First-principles data

At the DFT (r2SCAN) level, Sc3CoRu2 (Cmmm) (remark: metallic, and in good metals electrons carry most of the heat) shows a bulk-to-shear modulus ratio of 2.15, a longitudinal wave speed c$_{L}$ of 5.56 km/s, a transverse sound velocity of 2.98 km/s, an average sound velocity of 3.33 km/s, a T$_{D}$ of 392 K and an amorphous limit of the lattice thermal conductivity of 1.0 W m-1 K-1.
According to r2SCAN+rVV10, tetragonal PbSnTe$_{2}$ (P4/mmm) has a n(Te 5s) per atom summed over filled states of 1.8, a band center ε_5s − E$_{VBM}$ of occupied Te states of -11.64 eV, a n(Te 5p) per atom summed over filled states of 4.4 and a band center ε_5p − E$_{VBM}$ of occupied Te states of -3.03 eV.
According to DFT (r2SCAN), orthorhombic K$_{2}$CdO$_{2}$ (Pbcn) has an average volume per atom of 19.1 Å3/atom. Measurements on it find a volume of 19.20 Å³/atom (diffraction).
According to r2SCAN+U, monoclinic Y$_{2}$AlVO$_{6}$ (P2$_{1}$/c) has a magnetic moment of 0.00 Bohr magnetons per atom.